formula  symmetry  method  largest atomic moment [μB]  magnetisation [T]  size of the spin polarisation at Fermi level [%]  lead of parallel spins over the best other order [meV per magnetic atom]  expt.
NiCoMnGe  P2_1/m, no. 11  r²SCAN  3.54  1.32  15  4  NiCoMnGe (alloy, Fm-3m): saturation moment per atom 1.025 μB (5 K, magnetisation isotherm to 50 kOe)